Calculated properties

Q: What does HSE03+SOC give for HfNb3CN2 (Imm2)?
A: The calculated E_g is 0.00 eV.

Task: estimate the HSE result for Cs2NaYbI6 (No. 225).
Answer: calculated E_g 1.40 eV

Task: estimate the HSE result for epsilon-FeSi (No. 198).
Answer: calculated E_g 0.00 eV
Experimentally, it has a band gap of 0.05 eV (B20 (ε)).

Q: What does HSE give for Ba2CaFeO6 (No. 225)?
A: The calculated E_g is 0.00 eV.

Q: What does AM05 give for TiNbNi2Zn2 (No. 164)?
A: The calculated E_g is 0.00 eV.

Task: estimate the HSE result for the (001) ScTiP surface (No. 129) (14.1 Å thick film).
Answer: calculated E_g 0.00 eV

Task: estimate the PBE0-1/3 result for CaGe4O9 (No. 5) (biaxially strained by -1% in the (010) plane).
Answer: calculated E_g 6.84 eV

Task: estimate the HSE result for SbBrF2 (No. 36).
Answer: calculated E_g 4.80 eV

Task: estimate the r2SCAN+rVV10 result for CH3NH3F (No. 160).
Answer: calculated E_g 6.64 eV

Q: What does r²SCAN give for MgZnS2 (I-42d)?
A: The calculated E_g is 3.39 eV.

Q: What does r2SCAN+rVV10 give for C4H11NO6P2 (P-1)?
A: The calculated E_g is 6.36 eV.

Q: What does HSE give for C14H15N5S (P-1)?
A: The calculated E_g is 2.20 eV.

Q: What does HISS give for the (11-20) CsLaSTe surface (No. 160) (11.2 Å thick film)?
A: The calculated E_g is 2.61 eV.

Task: estimate the HSE result for Cs3Na2PuBr9 (P-3m1).
Answer: calculated E_g 0.96 eV

Q: What does HSE give for FeVTe2 (P21/c)?
A: The calculated E_g is 0.55 eV.

Task: estimate the DD-RSH-CAM with spin-orbit coupling result for Ba2YInTe5 (No. 36).
Answer: calculated E_g 1.48 eV
Experiment gives it a band gap of 1.36 eV (powder, diffuse reflectance).